SrIr2Si2 in I4/mmm | r2SCAN | nearest neighbours (Ir–Si) 2.40 Å | nearest neighbours (Sr–Si) 3.24 Å
monoclinic TlRb$_3$Cs$_2$F$_6$ in C2/m, monoclinic | r2SCAN | mean electron effective mass 1.20 electron masses
tetragonal SnInZn$_2$Pd$_4$ in P4/mmm, tetragonal, 119Sn Mössbauer resonance | r2SCAN | isomer shift against CaSnO3 or SnO2 (Sn) 1.40 mm/s | quadrupole splitting (Sn) -0.07 mm/s | field gradient Vzz (Sn) 0.90 ×10²¹ V/m² | field gradient's asymmetry (Sn) 0.00
L-Mg$_2$NF (101) on top of rhombohedral Bi$_2$Te$_2$Se (0001) | r2SCAN+rVV10 | work of separation 0.352 J/m² | shortest distance across 3.06 Å | interface dipole -0.575 eV
BaSrIn6 in Pmm2 | r2SCAN | unscreened plasma energy of free electrons 4.48 eV | least unscreened plasma energy over polarisations 1.65 eV | lowest plasmon 10.43 eV | plasmonic quality −ε1/ε2 at 633 nm 0.13 | sunlight absorbed by an opaque piece 35 % | daylight through a 10 nm film 19 %
monoclinic NpFr$_3$Cl$_6$ in C2/m, monoclinic | r2SCAN+U | formation energy -2.31 eV per atom
tetragonal MnScSi in P4/nmm, tetragonal | r2SCAN | states at the Fermi level per eV per atom of its element (Sc 3d) 0.78 | states at the Fermi level per eV per atom of its element (Mn 3d) 0.92 | states at the Fermi level per eV per atom of its element (Si 3p) 0.15
hexagonal Rh$_5$Co$_3$ in P6$_3$/mmc, hexagonal | PBEsol | formation energy 0.06 eV per atom
BaGdAuTe3 in Cmcm | r2SCAN+rVV10 | hole mass (along a) 0.19 m_e | hole mass (along c) 0.82 m_e | hole mass (along b) 0.87 m_e
trigonal AlCaSiH in P3m1, trigonal | r2SCAN | electron density of states mass 1.5 m_e | effective density of conduction states at 300 K 4.4e+19 per cm³ | distance to the next conduction band 1.32 eV | hole mass 0.44 m_e | hole density of states mass 0.42 m_e | effective density of valence states at 300 K 6.9e+18 per cm³
hexagonal Ni$_4$EuB in P6/mmm, hexagonal | r2SCAN | absorption of a small sphere in water (400 to 700 nm) 16 μm²/μm³ | absorption of a small sphere in water (700 to 1350 nm) 5.0 μm²/μm³
Pt3Te2 in R32 | r2SCAN | plasma energy 3.8 eV | root mean square Fermi speed 0.58 ×10⁶ m/s | states of both spins at Fermi level 0.34 per eV per atom | electron phonon coupling lambda 0.26 | transport electron phonon coupling 0.27 | phonon energy below which half of the transport coupling lies 11 meV
orthorhombic AgTl$_2$GeCl$_5$ in Cmc2$_1$, orthorhombic | r2SCAN+rVV10 | calculated band gap 2.51 eV
HfZr4Se10 in P-3m1 | r2SCAN0 | calculated band gap 1.89 eV
orthorhombic NiSb$_2$ (nickel diantimonide) in Pnnm, orthorhombic | r2SCAN | percent change of axes for 1 percent of volume (a) 0.38 | percent change of axes for 1 percent of volume (b) 0.29 | percent change of axes for 1 percent of volume (c) 0.33
hexagonal SiAs$_2$O$_7$ in P6$_3$/m, hexagonal | HSE06+BSE | binding energy of the lowest direct exciton 0.903 eV | energy of the lowest bright exciton 4.643 eV | refractive index at 589 nm with excitons 1.792
SnSi5 in P3m1 | r2SCAN (remark: doubtful: the gap is so narrow that the bands may be inverted) | mean electron effective mass 0.28 electron masses
Pd5In in R32, on the lattice of Ag5In | HSE06 | calculated band gap 0.00 eV
tetragonal InPt$_7$Ge$_2$ in I4/mmm, tetragonal | r2SCAN | unscreened plasma energy of free electrons 4.41 eV | least unscreened plasma energy over polarisations 4.16 eV | lowest plasmon 18.76 eV | plasmonic quality −ε1/ε2 at 633 nm 0.20 | sunlight absorbed by an opaque piece 38 % | daylight through a 10 nm film 20 %
orthorhombic SnSrO$_2$ in Pmmn, orthorhombic | r2SCAN+rVV10 | volume 20.5 Å³ per atom
monoclinic CuBiRbCl$_6$ in C2, monoclinic | r2SCAN+U+rVV10 | electrons per atom (filled shells, Rb 4p) 6.0 | band centre from the valence band top (filled shells, Rb 4p) -8.80 eV | electrons per atom (filled shells, Bi 6s) 2.0 | band centre from the valence band top (filled shells, Bi 6s) -8.71 eV | electrons per atom (filled shells, Bi 6p) 1.8 | electrons per atom (filled shells, Cu 3d) 9.3
tetragonal ScCeSi in I4/mmm, tetragonal | HSE06 (remark: doubtful) | volume 24.9 Å³ per atom [measured: volume 24.26 Å³/atom (diffraction)]
monoclinic AuSr$_2$P in P2$_1$/m, monoclinic | r2SCAN+rVV10 | hole mass (at 8° from c) 0.65 m_e | hole mass (at 8° from the normal to the bc plane) 1.1 m_e | hole mass (along b) 1.1 m_e
orthorhombic CuYBaS$_3$ in Cmcm, orthorhombic | r2SCAN | highest mode slope 7.8 cm-1/GPa | highest mode Gruneisen parameter 1.42 | least Gruneisen parameter of modes from 50 cm-1 0.72 | bulk modulus 58 GPa